First-principles data

formula & space group & case & functional & remark & result & measured \\
\hline
PtSSe on MoTeS & - & - & r2SCAN+rVV10 with HSE06 band edges & this method failed a lab check: barrier for holes & hole barrier from the lower sheet into the upper -0.128 eV & - \\
LaPd2Ga3 & P6/mmm & (10-11) surface, ending in LaGa2 over Pd & r2SCAN meta-GGA & - & work function 3.43 eV & - \\
Y2CoRhB2N2 & P-4m2, no. 115 & - & r2SCAN meta-GGA & - & states at the Fermi level per eV per atom of its element (Y 4d) 0.17; states at the Fermi level per eV per atom of its element (Co 3d) 0.71; states at the Fermi level per eV per atom of its element (Rh 4d) 0.28; states at the Fermi level per eV per atom of its element (B 2p) 0.069; states at the Fermi level per eV per atom of its element (N 2p) 0.033 & - \\
Li2AcAlS4 & P3121 & - & r2SCAN meta-GGA & - & depth of absorption at 30.4 nm by TDDFT 191.3 nm; depth of absorption at 58.4 nm by TDDFT 13.2 nm; reflectance at 30.4 nm by TDDFT 0.25 %; reflectance at 58.4 nm by TDDFT 7.2 % & - \\
orthorhombic strontium metaplumbate & Pnma, no. 62 & using the r²SCAN-relaxed structure & G0W0 and the Wannier-Mott model, for the lowest exciton, which may be dark or indirect & with the binding by the Wannier–Mott model & calculated optical gap 1.42 eV & band gap 1.76 eV (optical) \\
Ta2NbIr & Fm-3m, no. 225 & - & r2SCAN meta-GGA & - & plasma frequency 3.30 eV; rms Fermi velocity 5.20 ×10⁵ m/s; resistivity times mean free path 25.2 ×10⁻¹⁶ Ω m² & - \\
CaB5O7F3 & Cmc2_1, no. 36 & - & r2SCAN meta-GGA & - & largest Pockels coefficient 1.47 pm/V; largest n3r 5.61 pm/V; largest n3r over the permittivity along the field 0.94 pm/V & - \\
Rb4KCu3F12 & I4/mmm, no. 139 & - & r2SCAN meta-GGA & - & electrons per atom (filled shells, Rb 4p) 6.0; band centre from the valence band top (filled shells, Rb 4p) -8.59 eV; electrons per atom (filled shells, K 3p) 5.9; band centre from the valence band top (filled shells, K 3p) -11.00 eV; electrons per atom (filled shells, Cu 3d) 9.0; band centre from the valence band top (filled shells, Cu 3d) -2.61 eV & - \\
MnRu5Si4 & P4/mmm, no. 123 & - & HSE06 hybrid DFT & not the ground state & volume 12.6 Å³/atom & - \\
amorphous Zn53Si20Sn15In12 oxide & - & - & r2SCAN with HSE06's shift & a learned potential made the glass & refractive index at 633 nm 1.911 & - \\
BaAlCl5 & C2/c, no. 15 & - & r2SCAN+rVV10 & - & formation energy -2.25 eV/atom & - \\
CaCu4Ga & P-6m2, no. 187 & - & r2SCAN meta-GGA & - & formation energy -0.21 eV/atom & - \\